Simulation summary

## FeSi2 [P4/mmm], (101) surface, 4.8 Å film
HSE06 results
work function: 4.4 eV
experimental value: FeSi2 (Cmce): work function = 4.7 eV (film, ultraviolet photoelectron spectroscopy)

## La2W2Si2C [C2/m], (100)-oriented surface, a half layer of La termination above Si
r2SCAN results
work function: 3.6 eV

## Ni5Pt2 [C2/m], (31-1)-oriented surface, Ni5Pt2 termination above Ni5Pt2
r2SCAN results
work function: 5.0 eV

## MgSc5Zn4 [P4/mmm], (110) surface, 9.3 Å film
BEEF-vdW results
work function: 3.8 eV

## Zr3TiN4 [Pm-3m], (210)-oriented surface, ZrTiN2 termination above Zr2N2
r2SCAN results
work function: 2.8 eV

## MoPt5Cu4 [P4/mmm], (110)-oriented surface, 5.8 Å film
vdW-DF2 results
work function: 5.5 eV

## ErCuIn [P-62m], (0001)-oriented surface, Er3Cu termination above Cu2In3
r2SCAN results
work function: 3.3 eV

## TiTaCN [R3m], (11-20)-oriented surface, 7.7 Å film
HSE06 results
work function: 3.5 eV

## Ni2Pd [Immm], (011)-oriented surface
r2SCAN results
work function: 4.5 eV

## rock-salt ScAs [Fm-3m], (110) surface, ending in ScAs over ScAs
r2SCAN results
work function: 4.2 eV

## Sr2Bi2Ti2OF2 [I4/mmm], (101)-oriented surface, TiO termination above Sr
r2SCAN results
work function: 2.4 eV

## Mn2As [F-43m], (110)-oriented surface, 7.7 Å film
LDA results
remark: doubtful
work function: 4.7 eV

## Hf3Zr2S4Se6, Bi-on-Hf substitution (next to 6 Se) in a sheet, 1 in 6
r2SCAN results
work function: 6.3 eV

## FePtNi2 [I-4m2], (100)-oriented surface, 7.3 Å film
r2SCAN+rVV10 results
work function: 4.9 eV

## MnFe4Ni5 [P4/m], (110) surface, 7.8 Å film
r2SCAN results
work function: 4.2 eV

## Hf4C3N [R-3m], (10-11)-oriented surface, a half layer of Hf termination above C, Hf, C, Hf and C
r2SCAN results
work function: 4.0 eV

## Ti4TaC5 [I4/m], (001) surface
r2SCAN results
work function: 4.1 eV

## Rh3Ga, (111) film, about 13 Å thick, with Pt for the outermost Ga
rev-vdW-DF2 results
work function: 5.6 eV

## InAu2Sb [R-3m], (11-20) surface, 10.4 Å film
PBEsol results
work function: 4.6 eV

## PtPd5Cu6 [Cmmm], (010) surface, 18.9 Å film
HSE06 results
work function: 5.1 eV

## TaNb4Mn5 [P4/mmm], (101)-oriented surface, 11.9 Å film
r2SCAN+SOC results
work function: 3.8 eV

## TiRuRhIn [F-43m], (110)-oriented surface, 6.6 Å film
r2SCAN results
work function: 4.3 eV

## LiTi17Ta3C14O10 [P-3m1], (0001)-oriented surface
r2SCAN results
work function: 4.2 eV

## Ba7Al13 [P-3m1], (10-10) surface, ending in Ba2Al (out of Ba3Al) over 2 Al
r2SCAN results
work function: 2.4 eV

## Mn2TiSi [I4/mmm], (100)-oriented surface
r2SCAN results
work function: 4.4 eV

## Ti3N [R-3c], (10-10)-oriented surface
r2SCAN results
work function: 3.2 eV

## CaSnN2 [R-3m], (10-10)-oriented surface, 9.5 Å film
r2SCAN results
work function: 4.7 eV

## WCS [P63mc], (10-10)-oriented surface
r2SCAN results
work function: 4.5 eV

## Mg2InN [P63/mmc], (10-11) surface, ending in half a plane of N over In
r2SCAN results
work function: 3.5 eV

## monoclinic FeGe, (100)-oriented surface, Ge termination above Fe
r2SCAN results
work function: 4.5 eV

## CaPdNiP2 [I-4m2], (100)-oriented surface, 6.0 Å film
HSE06 results
remark: doubtful
work function: 3.9 eV

## Ce2IrIn8 [P4/mmm], (113)-oriented surface, 2 In termination above CeIn
r2SCAN results
work function: 3.8 eV